DFT results

AlCoFeSi (No. 216) | r2SCAN, from the optical spectrum | Drude plasma frequency 3.38 eV
CuLiF4 (No. 65) | HSE06 | theoretical bandgap 3.39 eV
CaSO4 (P4/nbm) | PBE | average volume per atom 12.1 Å³/atom [lab value: CaSO4 (Cmcm): volume 12.73 Å³/atom (diffraction)]
NiAs-type FeSe | r2SCAN+rVV10 | ρ 6.43 g/cc | E_coh per atom 4.08 eV atom⁻¹ | N(E_F) 0.622 per eV per atom [lab value: density 6.7 g/cm³ (hexagonal, 298 K); FeSe (P4/nmm): cohesive energy 707 kJ/mol (heats of formation)]
CuAg2RbTe2 (No. 12) | r2SCAN+rVV10 | total magnetic moment per atom 0.00 Bohr magnetons per atom
PtK2Se2 (No. 71) | r2SCAN | average volume per atom 27.1 Å³/atom
NaK2BP2 (No. 71) | r2SCAN | ρ 1.74 g/cc | decomposition energy (negative if stable) 40 meV per atom | E_coh per atom 3.12 eV atom⁻¹
ZrVSe2Te2 (Pm), sheet, 1 layer | PBE+D3(BJ) | cleavage energy 0.56 J/m^2